{"formula": "CaAu2", "sg": "#74", "xc": "r²SCAN", "Re ε_r at 633 nm wavelength": -2.1, "absorptive part ε_2 of the complex permittivity for 633 nm light": 13}
{"formula": "SnSbTe3", "sg": "#11", "xc": "r2SCAN+rVV10", "remark": "metallic, and in good metals electrons carry most of the heat", "K/μ": 3.01, "longitudinal wave speed c_L [km/s]": 2.77, "shear sound velocity [km/s]": 1.33, "mean sound speed [km/s]": 1.49, "Debye characteristic temperature [K]": 139, "minimum lattice contribution to the thermal conductivity [W/(m K)]": 0.30}
{"formula": "BaAu2O4", "sg": "#88", "case": "chlorine atom occupying an oxygen lattice site", "xc": "r2SCAN with HSE06 band edges", "remark": "further charges may be stable", "(+/0) thermodynamic transition level above the valence band edge [eV]": 2.15, "(+/0) thermodynamic transition level below the conduction band edge [eV]": 0.95}
{"formula": "FeNbF6", "sg": "#225", "case": "+1% (001) biaxial strain, out-of-plane dimension fixed", "xc": "PET-OMat-S (machine-learned potential)", "remark": "without LO-TO splitting", "highest-frequency Γ mode without LO–TO splitting [cm^-1]": 610}
{"formula": "monoclinic ZrO2", "case": "defect pair of a strontium atom occupying a zirconium lattice site and a titanium atom occupying a zirconium lattice site", "xc": "HSE", "remark": "the host may rearrange around Sr_Zr–Ti_Zr(0)", "total magnetization for charge state q = 0 [Bohr magnetons]": 0}
{"formula": "SrPbO3", "sg": "#12", "expt.": "SrPbO3 (Pnma): formation enthalpy -949.4 kJ/mol (powder, 298.15 K, isoperibol solution calorimetry in 6M HCl)", "xc": "WC", "remark": "doubtful: it includes the strain energy of another functional's geometry", "formation enthalpy [eV/atom]": -1.75}
{"formula": "Eu on InAs(001)", "xc": "r²SCAN", "γ_int [J m-2]": -3.58}
{"formula": "Ti2CoSi2", "sg": "#127", "xc": "r²SCAN", "formation enthalpy [eV/atom]": -0.72}
{"formula": "BaZnOS", "sg": "#63", "xc": "r²SCAN", "G-modulus [GPa]": 39.4, "elastic modulus (E) [GPa]": 98.8, "Poisson's ratio": 0.25, "volumetric mass density [g/cm³]": 5.33, "bulk modulus (K) [GPa]": 66.5, "elastic anisotropy (universal index)": 0.55}
{"formula": "chalcopyrite ZnSiAs2", "case": "negative charge carriers (e⁻)", "xc": "PBEsol on HSE06 bands + SOC", "remark": "The power factor isn't converged with the carriers' mesh of wavevectors", "carrier drift mobility (300 K) [cm² V⁻¹ s⁻¹]": 510, "300 K thermoelectric weighted mobility (μ_W) [cm² V⁻¹ s⁻¹]": 210, "diffusion coefficient D at 300 K [cm²/s]": 13, "transport relaxation time τ at 300 K [fs]": 100, "acoustic-phonon resistivity share ρ_ac/ρ to the nearest 5%": 15, "conductivity effective mass at 300 K [m_e]": 0.35}
{"formula": "CsYMgCl6", "sg": "#149", "xc": "r2SCAN+rVV10", "mean atomic volume [A^3/atom]": 33.0}
{"formula": "MgZnNiF6", "sg": "#163", "xc": "r2SCAN+U", "K/μ": 2.27, "longitudinal wave speed c_L [km/s]": 6.33, "shear sound velocity [km/s]": 3.34, "mean sound speed [km/s]": 3.73, "Debye characteristic temperature [K]": 500, "minimum lattice contribution to the thermal conductivity [W/(m K)]": 1.5}